- CaY2Te4 (P2/m), electrons: HSE06 + spin-orbit coupling 600 K Seebeck coefficient when doped to 1e+18 carriers per cubic centimeter -537 μV/K, 600 K Seebeck coefficient when doped to 1e+19 carriers per cubic centimeter -343 μV/K, 600 K Seebeck coefficient when doped to 1e+20 carriers per cubic centimeter -174 μV/K, 600 K Seebeck coefficient when doped to 1e+21 carriers per cubic centimeter -62 μV/K
- Mg₅Ag₄Zn (P4/mmm): r2SCAN meta-GGA imaginary part of the dielectric constant due to interband transitions at 0.5 eV 43, imaginary part of the dielectric constant due to interband transitions at 0.75 eV 25, imaginary part of the dielectric constant due to interband transitions at 1 eV 22, imaginary part of the dielectric constant due to interband transitions at 1.25 eV 22, imaginary part of the dielectric constant due to interband transitions at 1.5 eV 26, imaginary part of the dielectric constant due to interband transitions at 2 eV 16
- MnAl₃ (I4/mmm): r2SCAN meta-GGA cell volume per atom 14.4 Å³/atom
- Mg₂PdSn (Pmmn): r2SCAN meta-GGA cell volume per atom 18.7 Å³/atom
- Ca₂RhIrN₂ (Pmmm): r2SCAN meta-GGA λ at the reflectance dip 490 nm, reflectance at the local minimum of the reflection spectrum 41 %
- Cs2WOF5 (I4mm): r²SCAN+U electron effective mass m_n* (density of states) 6.5 m_e, N_c at 300 K 4.1e+20 per cm³, energy offset of the next same-spin conduction band 0.00 eV, energy distance to the bottom of the conduction band of opposite spin 0.52 eV, valence-band hole effective mass 38 m_e, m_dh* 16 m_e
- GaAlB₂P₄ (Amm2): HISS+SOC theoretical smallest direct gap 1.770 eV, direction-averaged hole mass m_h (harmonic mean) 0.295 m_e
- SrZrO3 (Pnma): r2SCAN meta-GGA average linear thermal expansion coefficient at 300 K 8.2 10⁻⁶/K, mean CLTE, 300 K to 1000 K 9.3 10⁻⁶/K, fully quasi-harmonic thermal expansion coefficient at 300 K 8.5 10⁻⁶/K, mean Gruneisen coefficient γ(300 K) 1.58, rate of pressure rise with temperature at constant volume at 300 K 3.8 MPa/K, ΔV_ZP/V_static 0.60 % of volume [lab value: linear thermal expansion coefficient = 9.69 10⁻⁶/K (mean coefficient, undoped, dilatometry)]
- Ca₂NiRhSn₄ (Amm2), Sn-119 Moessbauer spectrometry: r2SCAN meta-GGA mean isomer shift δ with respect to CaSnO₃ or SnO₂ 1.93 mm/s
- Ca₂Hf₇O₁₆ (R3̄), aluminum at the hafnium position, 18f (0.0, 0.37, 0.89): HSE06 hybrid DFT E(+/0) - E_VBM 0.72 eV, E_CBM - E(+/0) 5.26 eV, E(0/-) - E_VBM 0.82 eV, E_CBM - E(0/-) 5.16 eV
- Hf₂FePd₉ (P4/mmm): r2SCAN meta-GGA magnitude of m_s(Fe) with SOC 3.66 μB
- Nd(OH)2Cl (P21/m), electrons: HSE06 hybrid DFT 300 K Seebeck coefficient when doped to 1e+18 carriers per cubic centimeter -479 μV/K, 300 K Seebeck coefficient when doped to 1e+19 carriers per cubic centimeter -285 μV/K, 300 K Seebeck coefficient when doped to 1e+20 carriers per cubic centimeter -116 μV/K, 300 K Seebeck coefficient when doped to 1e+21 carriers per cubic centimeter -39 μV/K
- Li₂In₂GeS₆ (Cc): r²SCAN+D3 cell volume per atom 22.3 Å³/atom [lab value: volume = 22.29 Å³/atom (296 K, diffraction)]
- LaSn₂Ge (P4/mmm): r2SCAN meta-GGA spectral reflectance R(λ) at 450 nm 67 %, spectral reflectance R(λ) at 550 nm 68 %, spectral reflectance R(λ) at 633 nm 70 %, spectral reflectance R(λ) at 650 nm 71 %
- CaLa₄Sb₅ (Immm): r²SCAN+rVV10 plasma frequency 2.20 eV, v_F,rms 3.54 ×10⁵ m/s, ρ_0 × λ 39.6 ×10⁻¹⁶ Ω m², minimum unscreened plasma frequency 1.84 eV, Drude plasma energy (maximum over directions) 2.39 eV, best-axis ρλ 33.3 ×10⁻¹⁶ Ω m²
- Sr₃Pd₄As₄ (Immm): r²SCAN+rVV10 formation energy -0.97 eV atom⁻¹
- LaBiO4 (P21/c): r2SCAN meta-GGA (remark: without LO-TO splitting) highest Γ-point phonon frequency 644 cm^-1
- MgAg₂Ge (P4/mmm): r2SCAN meta-GGA zz component of the Mg electric-field-gradient tensor in its principal axis system -0.36 ×10²¹ V/m², asymmetry parameter of the electric field gradient at Mg 0.00, magnitude of e²qQ/h at the Mg site 1.72 MHz, frequency of the uppermost Mg NQR line 0.515 MHz, zz component of the Ag electric-field-gradient tensor in its principal axis system -1.62 ×10²¹ V/m², asymmetry parameter of the electric field gradient at Ag 0.56
- Nb₅Ga₄ (P6₃/mcm): DFT-LDA magnetic moment 0.00 μB/atom
- cubic Mn₂RuSn (F4̄3m): SCAN N(E) within ~0.2 eV of E_F 0.377 states/eV per atom, Fermi-surface average of v_F 4.150 10⁵ m/s, spin polarization near the Fermi level 37.06 %, largest atomic spin magnetic moment 3.922 μB
- gallium orthoniobate (C2/m): DFT (PBEsol) lowest Γ-point phonon frequency excluding acoustic modes (imaginary reported as negative) 106.7 cm^-1, κ_l,avg (300 K) 8.555 W/m-K, average κ_L at 300 K (isotopically pure) 8.570 W/m-K
- AuCu3-type uranium trialuminide: r2SCAN meta-GGA (remark: not the ground state) N(E) within ~0.2 eV of E_F 0.660 states/eV per atom, spin polarization near the Fermi level 41.59 %, largest atomic spin magnetic moment 2.344 μB
- NiPtBi₆ (C2/m): r²SCAN+rVV10 cell volume per atom 28.4 Å³/atom
- TiMoGa (I4/mmm): r2SCAN meta-GGA spectral reflectance R(λ) at 450 nm 52 %, spectral reflectance R(λ) at 550 nm 58 %, spectral reflectance R(λ) at 633 nm 58 %, spectral reflectance R(λ) at 650 nm 58 %
- zincblende gallium monoarsenide, antisite arsenic on the gallium sublattice neighboring selenium at the arsenic position: HSE06 hybrid DFT (remark: shallow levels aren't counted) charge state stable across the entire band gap 1 e
- neptunium(IV) chloride (I4₁/amd): r²SCAN+rVV10 m_h* (ab plane) 8.4 m_e, effective hole mass along the crystallographic c axis 7.3 m_e
- Ba₂NiO₄ (I4/mmm): r²SCAN+U (remark: may be too low, without LO-TO splitting) maximum phonon wavenumber 479 cm^-1
- Cu₈Se₃S₃ (R3̄m): r2SCAN meta-GGA closest Cu–S contact distance 2.22 Å, closest Cu–Se contact distance 2.45 Å
- Li₂TaBiO₆ (R3), +3% [0001]/[112̄0] shear strain: DFT (PBEsol) theoretical band gap 1.54 eV
- Ta₃Al₂ (P4₁32): r2SCAN meta-GGA density of states at the Fermi energy 0.60 per eV per atom
- Mg₂SnGeN₄ (Pmn2₁): r2SCAN meta-GGA specific heat capacity at constant volume c_V (T = 298 K) 0.474 J/g·K
- ErNiGe3 (Cmmm): r2SCAN meta-GGA plasma frequency 4.20 eV, v_F,rms 7.01 ×10⁵ m/s, ρ_0 × λ 21.1 ×10⁻¹⁶ Ω m², minimum unscreened plasma frequency 2.58 eV, Drude plasma energy (maximum over directions) 4.90 eV, best-axis ρλ 15.6 ×10⁻¹⁶ Ω m²